DFT results

Calculations on RaZrO3 (#221) with HSE06 yield a computed VBM–CBM gap of 4.69 eV.
Calculations on a hexagonal aluminum nitride (11-20)/orthorhombic Ge2ON2(110) heterostructure with r2SCAN+rVV10 with HSE06 band edges yield a VBM of AlN relative to Ge2ON2 of 0.801 eV and a CBM of AlN relative to Ge2ON2 of 1.99 eV.
With r2SCAN+U+rVV10, we obtain for CsMnICl2 (#166) a ΔE_hull of 53 meV/atom, a crystal density of 3.84 g/cm^3 and a ΔEf with SOC of -1.682 eV atom⁻¹.
With r2SCAN+rVV10, we obtain for C16H14CdN6S4 (P-1) a 1s orbital population per H atom (occupied states) of 0.6, a mean energy of the filled hydrogen 1s states measured from the valence band edge of -6.34 eV, a 3p orbital population per S atom (occupied states) of 4.3 and a mean energy of the filled sulfur 3p states measured from the valence band edge of -1.82 eV.
Calculations on the 193Ir Mössbauer spectrum of Ti2IrB2 (P4/mbm) with r2SCAN yield a chemical isomer shift of Ir relative to iridium metal of 1.28 mm/s.
With HSE06@PBE, we obtain for a two-dimensional crystal of Ge2BiSb3Te8 (#6) (thickness 1 layer) a computed VBM–CBM gap of 0.70 eV.
With r2SCAN, we obtain for Mo3B2 (P4/mbm) (at 600 K) (remark: metallic, and in good metals electrons carry most of the heat; by r2SCAN, their part is 34 W/(m K) at 300 K; the lattice part leaves out scattering by electrons, so may be too high) a phononic part of the thermal conductivity for heat flow along the crystallographic a axis of 16 W m-1 K-1, a κL along b of 16 W m-1 K-1 and a κL along c of 21 W m-1 K-1.
Calculations on U on Tm's site in Tm6UO12 (R-3) (in the growth that favours it most) with r2SCAN with HSE06 band edges (remark: further charges may be stable) yield an E_f(q = +3, EF = E_VBM) of -7.55 eV, an E_f(q = +2, EF = E_VBM) of -5.92 eV and an E_f(q = +1, EF = E_VBM) of -2.70 eV.
Calculations on Ag3HgBr3 (#12) with r2SCAN+rVV10 yield a crystal density of 6.74 g/cm^3, an energy above the convex hull of competing phases of 117 meV/atom and a cohesion energy of 2.37 eV atom⁻¹.
With r2SCAN, we obtain for amorphous Cu70Zr18Si12 (remark: a learned potential made the glass) a harmonic lattice specific heat CV at 100 K of 0.241 J/(g K), a harmonic lattice specific heat CV at 150 K of 0.305 J/(g K), a harmonic lattice specific heat CV at 200 K of 0.336 J/(g K), a harmonic lattice specific heat CV at 250 K of 0.353 J/(g K), a harmonic lattice specific heat CV at 300 K of 0.363 J/(g K) and a harmonic lattice specific heat CV at 400 K of 0.374 J/(g K).
Calculations on Bi3MnSe6 (#146) with r2SCAN+rVV10 yield a 6s orbital population per Bi atom (occupied states) of 2.0, an occupied Bi 6s band centre relative to EF of -10.54 eV, a 6p orbital population per Bi atom (occupied states) of 2.3, a 3d orbital population per Mn atom (occupied states) of 5.3, an occupied Mn 3d band centre relative to EF of -3.27 eV and a 4p orbital population per Se atom (occupied states) of 4.6.
Calculations on Ag8Te (#139) with r2SCAN yield an Ag–Ag nearest-neighbor distance of 2.84 angstrom and a nearest-neighbour Ag–Te distance of 3.02 angstrom.
Calculations on the (011) face of post-perovskite CaRhO3 (terminated by 2 O, with O beneath) with r2SCAN yield a γ_surf of 1.23 J/m^2.
Calculations on C5H6O2 (#14) (pressurized to 1.5 GPa) with r2SCAN+D3(BJ) yield a computed VBM–CBM gap of 2.97 eV.
Calculations on ZnTa2O6 (#136) with r2SCAN yield a Frohlich coupling strength for holes of 3.12, a polaron binding energy for holes of 271 meV and an averaged LO-phonon energy ELO of 83 meV.
With HSE06, we obtain for V5S4 (#87) a density of states within about 0.4 eV of the Fermi energy of 0.378 states/eV per atom.
Calculations on an Al atom occupying a Si lattice site in a sheet of SiTe2 (1/8 substitution) with r2SCAN yield an energy of substitution of -0.44 eV.
With PET-OMat-S (machine-learned potential), we obtain for YAl2 (#191) an enthalpy of formation of -0.50 eV atom⁻¹. As measured, YAl2 (Fd-3m) has a formation enthalpy of -160.4 kJ/mol, or -0.5542 eV/atom (Calvet calorimetry).
With r2SCAN+rVV10, we obtain for MgAlPO (#3) an enthalpy of formation of -1.75 eV atom⁻¹.
Calculations on a Zn atom occupying a Ga lattice site in Ga2S3 (#44) with r2SCAN with HSE06 band edges (remark: further charges may be stable) yield a (0/-1) level relative to the valence band maximum of 0.82 eV and a (0/-1) level's depth below the conduction band minimum of 1.76 eV.
With r2SCAN-L, we obtain for Ti4AgAl3 (I4/mmm) an enthalpy of formation of -0.30 eV atom⁻¹.
Calculations on the (10-10) face of Sc3Ru3BP2 (#189) (11.3 Å thick layer) with HSE12s yield a vacuum work function of 3.54 eV.
Calculations on Pd3GaO6 (#65) with r2SCAN yield a 4d orbital population per Pd atom (occupied states) of 8.2, an occupied Pd 4d band centre relative to EF of -3.91 eV, a 4s orbital population per Ga atom (occupied states) of 0.6, an occupied Ga 4s band centre relative to EF of -6.88 eV, a 4p orbital population per Ga atom (occupied states) of 0.7 and an occupied Ga 4p band centre relative to EF of -5.12 eV.
Calculations on AmS2Br2 (#12) with r2SCAN+rVV10 yield an enthalpy of formation of -1.24 eV atom⁻¹.
With HSE06, we obtain for the (100) surface of CaNbF6 (C2/m) (ending in F over CaNbF4, from the bulk band edges) a valence band maximum below the vacuum level of 5.69 eV.
Calculations on L10 NiCu (u: 4.0, double counting: fixed, bands: r2scan, kelvin: 600) with r2SCAN+DMFT at 600 K with U = 4 eV and a fixed double counting yield a magnetic-ion character at the poorer band edge in DMFT, set to 0 if gapless or if a wide band determines the gap of 0.00 %.
Calculations on Ca2BiZnO5 (Cmc21) with r2SCAN shifted to the HSE06 gap yield a static refractive index n(0) of 2.54, a high-frequency dielectric constant ε∞ of 6.45, a n at 589 nm of 2.24, a birefringence in the long-wavelength limit of 0.106, a birefringence (λ = 589 nm) of 0.341 and a direct absorption onset at α = 1 μm⁻¹ of 1.27 eV.
Calculations on Ca3CuRhO6 (#15) with r2SCAN yield an elastic tensor component C11 of 176 GPa, an elastic tensor component C12 of 95.7 GPa, an elastic tensor component C13 of 83.1 GPa, an elastic tensor component C22 of 175 GPa, an elastic tensor component C23 of 63.3 GPa and an elastic tensor component C33 of 228 GPa.
With r2SCAN, we obtain for a Co atom occupying a Ni lattice site in NiHfP2 (#129) (1/8 substitution) a unit-cell edge length a of 3.575 angstrom, a lattice constant c of 8.857 angstrom, an average bond length at the dopant site (8 nearest neighbors) of 2.398 angstrom and a lattice volume change on a per-atom basis of 0.051 %.
Calculations on Xe (#229) with rMS-RPBEl yield an electron effective mass of 0.48 mₑ.
Calculations on the 121Sb Mössbauer resonance in Na2Sb(SO4)F3 (#64) with r2SCAN yield a Sb isomer shift δ (vs. InSb) of -6.38 mm/s, a Sb quadrupole coupling constant of 14.00 mm/s, a principal component of the electric field gradient at the antimony site of -31.9 ×10²¹ V/m² and a ηQ(Sb) of 0.29.
Calculations on Sc4SbTeSe2 (#10) with r2SCAN yield an absorption cross section per unit volume of a small sphere in water from 400 to 700 nm of 18 μm²/μm³ and an absorption cross section per unit volume of a small sphere in water from 700 to 1350 nm of 13 μm²/μm³.